{"formula": "GeInLaS4", "sg": "P21", "xc": "r2SCAN+rVV10", "volume per atom [A^3/atom]": 25.9}
{"formula": "HfPtS2Se2", "sg": "P-3m1", "xc": "LDA", "volume per atom [A^3/atom]": 20.9}
{"formula": "Al2C2Hf3Ta", "sg": "P3m1", "xc": "r²SCAN", "volume per atom [A^3/atom]": 15.9}
{"formula": "Mg2Pd8P", "sg": "P4/mmm", "xc": "r²SCAN", "volume per atom [A^3/atom]": 15.1}
{"formula": "Ti2CoPd2Si4", "sg": "P-3m1", "case": "+1.6% uniaxial strain along [11-20]", "xc": "r²SCAN", "volume per atom [A^3/atom]": 15.5}
{"formula": "SnWO4", "sg": "C2/c", "experimental value": "SnWO4 (Pnna): volume = 13.65 Å³/atom (diffraction)", "xc": "r²SCAN", "volume per atom [A^3/atom]": 14.9}
{"formula": "α-AgGaO2", "sg": "R-3m", "experimental value": "AgGaO2 (Pna21): volume = 13.59 Å³/atom (293 K, diffraction)", "xc": "r²SCAN", "volume per atom [A^3/atom]": 12.0}
{"formula": "AlNbO6Pb2", "sg": "I4/m", "xc": "SevenNet-l3i5 (machine-learned potential)", "volume per atom [A^3/atom]": 12.5}
{"formula": "Ta4NbTiC3", "sg": "P3m1", "xc": "MACE-MPA-0 (machine-learned potential)", "volume per atom [A^3/atom]": 13.7}
{"formula": "FeLuO6Sr3", "sg": "R-3c", "xc": "r2SCAN+U", "volume per atom [A^3/atom]": 14.1}
{"formula": "RuPoBr6", "sg": "P-1", "xc": "r2SCAN+rVV10", "volume per atom [A^3/atom]": 31.7}
{"formula": "AgLa2PdZn4", "sg": "Amm2", "xc": "r²SCAN", "volume per atom [A^3/atom]": 20.2}
{"formula": "GeMgO3", "sg": "R3", "case": "biaxially strained by -3.6% in the (0001) plane", "experimental value": "unstrained GeMgO3 (C2/c): volume = 10.88 Å³/atom (293 K, diffraction)", "xc": "rigid-ion Morse (force field)", "volume per atom [A^3/atom]": 9.2}
{"formula": "Co8Ni", "sg": "I4/mmm", "xc": "r²SCAN", "volume per atom [A^3/atom]": 10.8}
{"formula": "CHf2O", "sg": "I41/amd", "xc": "LAK", "volume per atom [A^3/atom]": 12.4}
{"formula": "Ac2Li6O7", "sg": "P-1", "xc": "r²SCAN", "volume per atom [A^3/atom]": 11.8}
{"formula": "IrSc2Zn", "sg": "Fm-3m", "xc": "r²SCAN", "volume per atom [A^3/atom]": 17.3}
{"formula": "Ca7Mn5O22SrTi3", "sg": "P1", "xc": "r2SCAN+U", "volume per atom [A^3/atom]": 11.8}
{"formula": "AgRhSnS4", "sg": "Imma", "xc": "r²SCAN", "volume per atom [A^3/atom]": 20.3}
{"formula": "Ba2GeSe4", "sg": "Ama2", "experimental value": "Ba2GeSe4 (P21/m): volume = 30.72 Å³/atom (diffraction)", "xc": "GGA-PBEsol", "volume per atom [A^3/atom]": 31.3}
{"formula": "Pb5C4Ge", "sg": "I-4m2", "xc": "HSE", "volume per atom [A^3/atom]": 20.8}
{"formula": "Mo4Ir3Pt", "sg": "Cmm2", "xc": "PET-OMat-S (machine-learned potential)", "volume per atom [A^3/atom]": 15.0}
{"formula": "Cu4HfSc", "sg": "F-43m", "xc": "r²SCAN", "volume per atom [A^3/atom]": 14.7}
{"formula": "AgMgSn2", "sg": "P4/mmm", "xc": "LDA", "volume per atom [A^3/atom]": 21.3}
{"formula": "CSi3", "sg": "P-3m1", "case": "[11-20] axis strained uniaxially by +2%", "xc": "HSE12s", "volume per atom [A^3/atom]": 14.7}
{"formula": "rock-salt GaAs", "sg": "Fm-3m", "experimental value": "GaAs (F-43m): volume = 22.59 Å³/atom (diffraction)", "xc": "GGA-PBEsol", "volume per atom [A^3/atom]": 18.7}
{"formula": "BiRbS2", "sg": "R-3m", "xc": "PET-OMat-S (machine-learned potential)", "volume per atom [A^3/atom]": 29.4}
{"formula": "In0.733Y0.267Te", "sg": "Fm-3m", "case": "random alloy", "xc": "r2SCAN+rVV10", "volume per atom [A^3/atom]": 31.4}
{"formula": "Ag7Cu", "sg": "Fmmm", "xc": "HSE", "volume per atom [A^3/atom]": 17.1}
{"formula": "As8Se3Si6", "sg": "P31m", "xc": "r2SCAN+D4", "volume per atom [A^3/atom]": 24.9}
{"formula": "(In0.625Lu0.375)2O3", "sg": "Ia-3", "case": "disordered solid solution", "xc": "r²SCAN", "volume per atom [A^3/atom]": 13.4}
{"formula": "Pt3Se4", "sg": "R-3m", "xc": "r2SCAN+rVV10", "volume per atom [A^3/atom]": 20.0}